| Crystal | Symmetry | System | expt. | Functional | Remark | Result |
|---|---|---|---|---|---|---|
| NiBiIn4 | P4/mmm | - | - | DFT-PBEsol | - | lowest optical phonon frequency at Γ (imaginary shown as negative) 47.80 1/cm |
| C<sub>12</sub>H<sub>12</sub>N<sub>4</sub>O<sub>4</sub>Zn | P-1 | - | - | r2SCAN+rVV10 | - | Zn 3d PDOS per atom integrated over occupied states 10; Zn 3d-band center vs. VBM (occupied states) -4.77 eV; C 2p PDOS per atom integrated over occupied states 2.8; C 2p-band center vs. VBM (occupied states) -4.94 eV; O 2p PDOS per atom integrated over occupied states 4.5; O 2p-band center vs. VBM (occupied states) -3.88 eV |
| C10H14FN5O5 | P21 | - | - | r2SCAN+rVV10 | - | m<sub>e</sub>* 15.00 m₀ |
| Zr<sub>3</sub>HfO<sub>8</sub> | P1 | negative charge carriers (e⁻) | - | HSE06 + SOC | - | largest ratio of power factor to scattering time at room temperature 16 ×10¹⁰ W/(m K² s); largest ratio of power factor to scattering time at 600 K 35 ×10¹⁰ W/(m K² s); largest ratio of power factor to scattering time at 900 K 47 ×10¹⁰ W/(m K² s) |
| LaMgCu2 | P63/mmc | - | - | DFT (r2SCAN) | - | V<sub>zz</sub>(La) -3.08 ×10²¹ V/m²; η of the EFG at La 0.00; La quadrupolar coupling constant C<sub>Q</sub> (absolute value) 15.4 MHz; highest-frequency La NQR line 3.29 MHz; V<sub>zz</sub>(Mg) 2.70 ×10²¹ V/m²; η of the EFG at Mg 0.00 |
| Au(001)/SrSnO<sub>3</sub>(001) interface | - | - | - | r2SCAN+rVV10 | this method failed a lab check: a work of adhesion's change between two substrates | work of separation 1.13 J/m^2; W<sub>ad</sub> (capped at 2γ_metal) 1.13 J/m^2; Young's contact angle 101 deg |
| Ag<sub>2</sub>SeO<sub>4</sub> | Fddd | (110) surface plane | - | r2SCAN+rVV10 | - | surface energy per unit area 0.55 J/m^2 |
| V<sub>8</sub>O | P4<sub>2</sub>/mnm | - | - | DFT (r2SCAN) | - | average volume per atom 12.4 Å^3/atom |
| AlTe | P-3m1 | - | - | r2SCAN+rVV10 | - | formation enthalpy -0.43 eV atom⁻¹ |
| L21 AlTiCu<sub>2</sub> | - | - | - | DFT (r2SCAN) | - | electronic density of states at the Fermi level N(E<sub>F</sub>) 0.40 per eV per atom |
| amorphous HfAlON (28.5 at.% Hf, 11.6 at.% Al, 30.5 at.% O and 29.3 at.% N) | - | - | - | r2SCAN with HSE06's shift | a learned potential made the glass | calculated optical gap E<sub>opt</sub> from Tauc extrapolation 3.336 eV; real part of the refractive index at 633 nm 2.336 |
| KCN | Pmmn | (100) surface, ending in KCN over KCN, from the bulk band edges | - | hybrid DFT (HSE06) | - | surface ionisation energy 7.14 eV |
| YBaS<sub>2</sub>F | P4/mmm | negative charge carriers (e⁻) | - | HSE06 + SOC | - | maximum power factor divided by relaxation time at 600 K with a Seebeck coefficient magnitude of at least 100 μV/K 10 ×10¹⁰ W/(m K² s); maximum power factor divided by relaxation time at 900 K with a Seebeck coefficient magnitude of at least 100 μV/K 21 ×10¹⁰ W/(m K² s) |
| NiUSb<sub>2</sub> | P4/nmm | - | - | DFT (r2SCAN) | - | real part of the relative permittivity at 633 nm -2.7; imaginary part of the dielectric function at 633 nm 15 |
| In<sub>6</sub>Y<sub>5</sub>Sr | Immm | - | - | DFT (r2SCAN) | - | V<sub>zz</sub>(Sr) 1.32 ×10²¹ V/m²; η of the EFG at Sr 0.56; Sr quadrupolar coupling constant C<sub>Q</sub> (absolute value) 9.72 MHz; highest-frequency Sr NQR line 1.58 MHz |
| L12 Cu<sub>3</sub>Pt | - | neutral Cu vacancy (VCu), Cu-rich | - | DFT (r2SCAN) | - | energy of formation 1.39 eV |
| CmTiO<sub>3</sub>Cl | C2/m | - | - | DFT (r2SCAN) | - | hull distance 3 meV/atom; cohesive energy per atom 6.34 eV atom⁻¹; mass density 6.68 g/cc; total magnetization 0.00 μB per formula unit; SOC-corrected formation energy -3.283 eV atom⁻¹ |
| ZnCd<sub>2</sub>Rb<sub>3</sub>F<sub>9</sub> | P-3m1 | - | - | DFT (r2SCAN) | - | V<sub>zz</sub>(Cd) -0.37 ×10²¹ V/m²; η of the EFG at Cd 0.00; V<sub>zz</sub>(Zn) 0.26 ×10²¹ V/m²; η of the EFG at Zn 0.00; Zn quadrupolar coupling constant C<sub>Q</sub> (absolute value) 0.766 MHz; highest-frequency Zn NQR line 0.230 MHz |
| 1T-PdTe<sub>2</sub> | - | - | band gap = 0 eV (a metal, no gap) | hybrid DFT (HSE06) | - | calculated band gap E<sub>g</sub> 0.00 eV |
| hexagonal MoTe<sub>2</sub>(0001) on IrF<sub>3</sub>(0001) | - | - | - | r2SCAN+rVV10 with HSE06 band edges | - | valence band offset ΔE<sub>v</sub> (positive if lower in IrF<sub>3</sub>) 0.200 eV; conduction band offset ΔE<sub>c</sub> (positive if lower in IrF<sub>3</sub>) -1.82 eV |
| BN | F-43m | biaxially strained by +0.5% in the (111) plane | unstrained BN (F-43m): volume = 5.91 Å³/atom (diffraction) | BLYP+D3(BJ) | - | average volume per atom 6.1 Å^3/atom |
| PdIrZr<sub>4</sub> | P4/mcc | 193Ir Mössbauer parameters | - | DFT (r2SCAN) | - | isomeric shift of iridium referred to Ir metal 2.38 mm/s |
| SnGe<sub>4</sub>Te<sub>4</sub>Se | R3m | - | - | r2SCAN + SOC | The undoped crystal's own electrons and holes change the coefficient by 10 μV/K or more up to 10¹⁸ per cm³ at 600 K and up to 10¹⁹ at 900 K, and the second set's often at heavier doping and lower temperature too. Those values hang on the gap, and on giving electrons and holes the same relaxation time. r2SCAN usually makes a gap too narrow. HSE06 gives these bands a gap of 0.61 eV | n<sub>i</sub> at room temperature 1.5e+15 per cm³; n<sub>i</sub> at 600 K 5e+17 per cm³; n<sub>i</sub> at 900 K 5.4e+18 per cm³ |
| ICl<sub>2</sub> | P1 | - | - | r2SCAN+rVV10 shifted to the HSE06 gap | - | RI (long-wavelength limit) 2.20; ion-clamped dielectric constant 4.86; index of refraction n for 589 nm light 2.42; long-wavelength refractive-index anisotropy 0.591; optical anisotropy Δn (589 nm) 0.810; photon energy at which the direct absorption coefficient reaches 1 μm⁻¹ 2.73 eV |